First-principles data

With r2SCAN, we obtain for Ba15Be4O12Te7 (P-3m1) a volume of 28.7 Å³ per atom.

Calculations on YZr2Nb2Fe8 (P6/mmm) with r2SCAN yield a density of 7.48 g/cm³, a cohesive energy of 5.08 eV/atom and a states at Fermi level of 0.72 per eV per atom.

Calculations on dysprosium disulfide (P4/nmm) with r2SCAN yield a bulk modulus of 100 GPa.

With r2SCAN, we obtain for A-type europium(III) oxide (P-3m1) a density of 8.15 g/cm³, an energy above competing phases of 26 meV/atom and a cohesive energy of 5.69 eV/atom. Experiment gives Eu2O3 (body-centred cubic, Ia-3) a density of 7.42 g/cm³. Experiment gives Eu2O3 (monoclinic, C2/m) a cohesive energy of 5.69 eV per atom (atomization enthalpy at 298 K, thermochemical cycle).

With optB88-vdW, we obtain for InY2N3 (P-3m1) a formation energy of -1.48 eV per atom.

With r2SCAN, we obtain for NaLiBa2F6 (P-3m1) a density of 5.09 g/cm³ and a cohesive energy of 4.86 eV/atom.

With r²SCAN+rVV10, we obtain for manganese ditelluride (Pnnm) a bulk modulus of 40 GPa. As measured, it has a bulk modulus of 36 GPa (marcasite).

With PET-MAD-S 1.6 (machine-learned potential), we obtain for Mo2TiTa (Fm-3m) a lowest optical phonon at the zone centre (negative if imaginary) of 177.4 cm⁻¹.

Calculations on cesium tin fluoride (Cc) with r²SCAN+rVV10 yield a formation energy of -2.72 eV per atom.

With PBE, we obtain for B2 CaCd (Pm-3m) a density of states within about 0.2 eV of the Fermi level of 0.719 states/eV per atom, a shear modulus (Hill average) of 19.36 GPa, a Young's modulus (Hill average) of 48.27 GPa, an elastic constant C11 of 46.48 GPa, an elastic constant C12 of 24.36 GPa and an elastic constant C44 of 28.16 GPa.

With HSE06, we obtain for alpha-BiBr (C2/m) a calculated least direct gap of 1.08 eV. Experimentally, it has a band gap of 0.22 eV (infrared absorption at room temperature).

With r2SCAN, we obtain for layered perovskite Ta2SrLi2O7 (I4/mmm) a shear modulus of 86 GPa and a Young's modulus of 209 GPa.

With DD-r²SCANH with spin-orbit coupling, we obtain for Ag2CdO(CO3) (Pmn21) a calculated band gap of 1.74 eV.

Calculations on RuAlO4 (P-42_1m) with r2SCAN yield a density of 5.44 g/cm³, an energy above competing phases of -9 meV/atom and a cohesive energy of 5.53 eV/atom.

Calculations on AcVO4 (I41/amd) with r2SCAN yield a volume of 16.3 Å³ per atom.

With r2SCAN, we obtain for Rb2OTe (P31m) a volume of 32.0 Å³ per atom.

Calculations on AgMo3O14P2 (P2_1/m) with r²SCAN+U yield a volume of 12.8 Å³ per atom. In experiments on it, the volume is 12.81 Å³/atom (diffraction).

Calculations on scacchite (MnCl2) (R-3m) with r²SCAN+rVV10, averaged at 300 K yield a mean hole mass of 2.75 mₑ.

Calculations on α-ferric oxide (R-3c) with r²SCAN+U yield a density of 5.23 g/cm³ and an energy above competing phases of -110 meV/atom. In experiments on it, the density is 5.26 g/cm³ (α (hematite)).

Calculations on VTcB2 (Pmc21) with r2SCAN yield a net magnetic moment of 0.00 μB per atom.

With HSE06@PBE, we obtain for LiZnP (F-43m) (+2% biaxial strain in the (001) plane) a calculated band gap of 1.82 eV. In experiments on unstrained LiZnP (F-43m), the band gap is 2.04 eV (direct).

With r²SCAN+rVV10, we obtain for NbSb (P-6m2) a calculated band gap of 0.00 eV.

Calculations on Al2Pt4FeMn (R-3m) with PET-OMat-S (machine-learned potential) yield a lowest optical phonon at the zone centre (negative if imaginary) of -26.87 cm⁻¹.

Calculations on Tl5TaHfTe (P4/nmm) with r²SCAN+rVV10 yield a highest plasma frequency of any direction of 5.25 eV and a difference between the highest and the lowest plasma frequency of 3.13 eV.